Calculated properties

According to PBEsol+DMFT, GeRh₂SiSr₂ (space group P4mm, #99) has an electronic specific-heat coefficient γ of 6.930 mJ/(mol K²). At the r2SCAN+rVV10 level, CuK₅O₂Po (space group P4/mmm, #123) shows a phonon entropy Sph(50 K) of 53.1 J/(mol K), a phonon entropy Sph(100 K) of 140.4 J/(mol K), a phonon entropy Sph(200 K) of 262.8 J/(mol K), a phonon entropy Sph(298 K) of 343.8 J/(mol K), a phonon entropy Sph(600 K) of 494.1 J/(mol K) and a phonon entropy Sph(1000 K) of 607.5 J/(mol K). At the DFT (r2SCAN) level, B₂HoRu (space group Pnma, #62) shows an E_hull of 0.0 meV atom⁻¹, a D(EF) of 0.61 per eV per atom, a Sommerfeld constant without mass enhancement of 5.80 mJ/(mol K²) and a theoretical density of 9.76 g cm⁻³. According to DFT (r2SCAN), Rh₂Si₄Y (space group Pnma, #62) has an E_hull of 82 meV atom⁻¹, a crystal binding energy relative to isolated atoms of 5.58 eV per atom, a D(EF) of 0.18 per eV per atom, a Sommerfeld constant without mass enhancement of 2.87 mJ/(mol K²) and a theoretical density of 6.23 g cm⁻³. At the DFT (r2SCAN) level, Ti3TaFe8 (space group R3m) shows an E_hull of 2 meV atom⁻¹, a crystal binding energy relative to isolated atoms of 5.13 eV per atom, a D(EF) of 0.61 per eV per atom, a Sommerfeld constant without mass enhancement of 17.3 mJ/(mol K²), a theoretical density of 8.04 g cm⁻³ and a ΔHf (incl. SOC) of -0.183 eV per atom. According to PBEsol+DMFT, Bi₂Pd (space group Fm3̄m, #225) has an electronic specific-heat coefficient γ of 2.349 mJ/(mol K²). When Bi2Pd (I4/mmm) is measured, the Sommerfeld coefficient is 7.38 mJ/(mol K²) (at a low temperature, by relaxation calorimetry, on a single crystal). At the DFT (r2SCAN) level, CuGa₂ alloyed with Ag at 3 of 7 Cu positions shows a volumetric change from elements to compound of -5.98 %, a heat of formation (ΔH_form) of -0.0119 eV/atom and an energy above competing phases of 0.035 eV/atom. According to PBEsol+DMFT, Ge₂SiTa₃V₃ (space group P6̄2m, #189) has an electronic specific-heat coefficient γ of 49.932 mJ/(mol K²). At the PET-OMAD-S (machine-learned potential) level, SrN₂ (strontium diazenide) (space group I4/mmm, #139) shows a softest optical mode frequency at q = 0 (negative if unstable) of 246.0 cm-1, a mean coefficient of linear thermal expansion at T = 300 K of 14.06 ppm/°C, a linear thermal expansion coefficient perpendicular to the c axis at 300 K of 19.25 ppm/°C, a c-axis coefficient of thermal expansion (CTE) at 300 K of 3.686 ppm/°C, an overall Grueneisen parameter (T = 300 K) of 1.374 and a Cp(300 K) of 61.38 J/(mol K). According to PBEsol+DMFT, Ni2AuZn (space group P4/mmm) has an electronic specific-heat coefficient γ of 23.680 mJ/(mol K²). At the DFT (r2SCAN) level, La₂O₅Se₂Zr₂ (space group I4/mmm, #139) shows a constant-volume heat capacity at 50 K of 52 J/(mol K), a constant-volume heat capacity at 100 K of 128 J/(mol K), a constant-volume heat capacity at 200 K of 204 J/(mol K), a constant-volume heat capacity at 298 K of 234 J/(mol K), a constant-volume heat capacity at 600 K of 262 J/(mol K) and a constant-volume heat capacity at 1000 K of 270 J/(mol K). At the DFT (r2SCAN) level, HfO₈Zr₃ (space group P1̄, #2) shows a constant-volume heat capacity at 50 K of 23 J/(mol K), a constant-volume heat capacity at 100 K of 80 J/(mol K), a constant-volume heat capacity at 200 K of 174 J/(mol K), a constant-volume heat capacity at 298 K of 226 J/(mol K), a constant-volume heat capacity at 600 K of 276 J/(mol K) and a constant-volume heat capacity at 1000 K of 290 J/(mol K). At the PBEsol+DMFT level, AsLaNi (space group P6₃/mmc, #194) shows an electronic specific-heat coefficient γ of 3.351 mJ/(mol K²). At the PBEsol+DMFT level, GeRu₂SiY (space group I4mm, #107) shows an electronic specific-heat coefficient γ of 5.925 mJ/(mol K²). According to DFT (r2SCAN), Au₂Ga₅Sr (space group C2/m, #12) has an E_hull of 68 meV atom⁻¹, a crystal binding energy relative to isolated atoms of 3.24 eV per atom, a D(EF) of 0.28 per eV per atom, a Sommerfeld constant without mass enhancement of 5.20 mJ/(mol K²), a theoretical density of 8.59 g cm⁻³ and a ΔHf (incl. SOC) of -0.400 eV per atom. At the DFT (r2SCAN) level, BiLa₈Si₅ (space group I4̄, #82) shows an E_hull of 10 meV atom⁻¹, a crystal binding energy relative to isolated atoms of 4.90 eV per atom, a D(EF) of 0.62 per eV per atom, a Sommerfeld constant without mass enhancement of 20.6 mJ/(mol K²), a theoretical density of 5.77 g cm⁻³ and a ΔHf (incl. SOC) of -0.818 eV per atom.